Simulation summary

KAcCu₂H₆ [C2/c] | r²SCAN | theoretical min. direct gap (incl. SOC): 1.46 eV
Rb₂TlGaBr₄ [P2/m] | r2SCAN+rVV10 | energy above the convex hull: 96 meV atom⁻¹ | cohesive energy per atom: 2.94 eV per atom | crystallographic density Dx: 4.34 g/cm^3 | DFT+SOC formation energy: -1.296 eV per atom
MgWNi₆ [P4/mmm] | r²SCAN | mean atomic volume: 11.6 Å³/atom
Sr3Sc2TeO9 [P-3m1], electrons | HSE06 + SOC | absolute Seebeck coefficient S(T = 300 K) at doping level N = 1e+18 cm⁻³: -446 μV/K | absolute Seebeck coefficient S(T = 300 K) at doping level N = 1e+19 cm⁻³: -253 μV/K | absolute Seebeck coefficient S(T = 300 K) at doping level N = 1e+20 cm⁻³: -106 μV/K | absolute Seebeck coefficient S(T = 300 K) at doping level N = 1e+21 cm⁻³: -90 μV/K
SrCu₂O₄ [I4₁/a], v_O, Δμ from equilibrium with the host's decomposition products | r2SCAN with HSE06 band edges (remark: further charges may be stable) | defect formation energy E^f for a mid-gap Fermi level: 0.48 eV
NiPd₅ (100) [P4/mmm], terminated by a half layer of Pd over NiPd₂ | r²SCAN | work function Φ: 4.70 eV
Ba₂LaRh (100) [P4/nmm], 10.2 Å thin film | r²SCAN | surface energy per unit area: 0.58 J m-2
Rb2LiNpCl6 [C2/m] | r2SCAN+U | site-projected magnetic moment of Np: 3.69 Bohr magnetons
FeHfSbO₆ [P4₂nm], at a temperature of 600 K | r2SCAN+U | frequency below which phonons contribute 50% of κL: 72 cm-1 | frequency below which phonons contribute 90% of κL: 212 cm-1
Ca₂Au₆GeSi [Pmmn] | r²SCAN | density of states at the Fermi level: 0.29 per eV per atom
La₅RuSe₄ [I4/m] | r2SCAN+rVV10 | enthalpy of formation: -1.84 eV per atom
monoclinic hafnium(IV) oxide [P2₁/c], Hᵢ–Hᵢ complex | r²SCAN | charge-state transition level (2+/0) referenced to the VBM: 2.63 eV | charge-state transition level (0/2−) referenced to the VBM: 3.84 eV
Co₅CuAl₄ [P4/mmm] | PET-OMat-S (machine-learned potential) | c44: 138.9 GPa | VRH Poisson's ratio: 0.261
ZnInAsS [R3m] | r2SCAN+rVV10 | crystallographic density Dx: 4.97 g/cm^3 | signed distance to the hull of all other phases (positive above): 114 meV atom⁻¹ | cohesive energy per atom: 3.17 eV per atom
ErFeO3 [Pnma] | RPBE | enthalpy of formation: -2.28 eV per atom [experiment: formation enthalpy = -1397 kJ/mol (compiled experimental thermochemistry)]
In₀.₀₆₂Sc₀.₉₃₈N [Fm3̄m], configurationally random alloy | r²SCAN | enthalpy of formation: -2.03 eV per atom
RuAl6 [Cmcm] | r²SCAN | real part of the dielectric function at 633 nm: 8.4 | imaginary part of the relative permittivity at 633 nm: 35
Ca₆AuIn₂ [P4₂/mnm] | r²SCAN (remark: metallic, and in good metals electrons carry most of the heat) | Pugh's ratio B/G: 1.50 | longitudinal sound velocity vL: 3.88 km/s | shear wave velocity: 2.30 km/s | mean sound velocity vm: 2.55 km/s | Debye temperature (ΘD): 242 K | minimum phonon thermal conductivity: 0.48 W m⁻¹ K⁻¹
ScZrGe [P4/nmm] | r²SCAN | 400–700 nm absorption cross section per volume of a sphere in water in the small-particle limit: 15 μm²/μm³ | 700–1350 nm absorption cross section per volume of a sphere in water in the small-particle limit: 5.6 μm²/μm³
NaAg₂Np₃S₈ [R3m] | r2SCAN+rVV10 | centre of gravity of the occupied S 3p states with respect to the Fermi energy: -2.52 eV
Ga₄Sn [C2/m] | r²SCAN (remark: without LO-TO splitting) | highest-frequency Γ mode without LO–TO splitting: 216 cm-1
Na₂AcYTe₂S₂ [P2/m] | MS0 (remark: doubtful: the cell and its end members may not have kept one structure) | alloy formation enthalpy from the P2/m parent compounds Na₂AcYS₄ and Na₂AcYTe₄: 77.27 meV atom⁻¹
hexagonal Nb₃Se₄(101̄0)/SiO₂(100) (P4₁2₁2) interface | r2SCAN+rVV10 with HSE06 band edges (remark: this method failed a lab check: a barrier's change between two metals on one substrate) | φBn: 3.04 eV | φBp: 4.51 eV
MgHg₂CdSe₄ [I4̄2m] | r²SCAN | average electronic permittivity εel: 7.70 | orientationally averaged static dielectric constant ε(0): 15.1 | average polar optical phonon energy ħω_po: 15 meV | average phonon energy ⟨ħω⟩: 16 meV
VPdGe [Pnma] | PBEsol | crystallographic density Dx: 8.79 g/cm^3 | signed distance to the hull of all other phases (positive above): 134 meV atom⁻¹ | D(EF): 0.35 per eV per atom
KLiSbBr₆ [P312] | r2SCAN+rVV10 | enthalpy of formation: -1.10 eV per atom
Na₂AgSbCl₆ [R3], Oᵢ×, calculated in a cell of 40 atoms | HSE06 | theoretical widest band gap in the vicinity of the Fermi level: 3.219 eV | theoretical energy separation between the highest filled and lowest empty states: 3.219 eV
In₂GaVO₆ [R3] | r2SCAN+U | 4p orbital population per Ga atom (occupied states): 0.7 | occupied Ga 4p band center relative to the valence band maximum: -5.25 eV | 3d orbital population per V atom (occupied states): 3.1 | occupied V 3d band center relative to the valence band maximum: -2.13 eV | 2p orbital population per O atom (occupied states): 5.0 | occupied O 2p band center relative to the valence band maximum: -3.88 eV
NaMg₃Al₆Si₆O₁₈(BO₃)₃(OH)₄ [R3m] | r²SCAN | Pugh's ratio B/G: 1.57 | longitudinal sound velocity vL: 8.86 km/s | shear wave velocity: 5.20 km/s | mean sound velocity vm: 5.76 km/s | Debye temperature (ΘD): 802 K | minimum phonon thermal conductivity: 2.3 W m⁻¹ K⁻¹
Ba3Se2S [Immm], holes | r2SCAN + SOC | maximum PF/τ at 300 K: 20 ×10¹⁰ W/(m K² s) | maximum PF/τ at 600 K: 44 ×10¹⁰ W/(m K² s) | maximum PF/τ at 900 K: 62 ×10¹⁰ W/(m K² s)
ZrTiNi₂Pd₂ [Cmm2], m/n superlattice, m = 2, n = 2 | EAM (force field) (remark: doubtful: it relaxed to a cell whose proportions differ from the given one's by over 8%) | mean atomic volume: 15.4 Å³/atom
GaWMoO₆ [Pc] | r2SCAN+U | √⟨u_a²⟩ of Mo at 298 K: 0.056 Å | √⟨u_b²⟩ of Mo at 298 K: 0.055 Å | rms thermal displacement of Mo atoms parallel to c at 298 K: 0.057 Å | √⟨u_a²⟩ of O at 298 K: 0.074 Å | √⟨u_b²⟩ of O at 298 K: 0.074 Å | rms thermal displacement of O atoms parallel to c at 298 K: 0.068 Å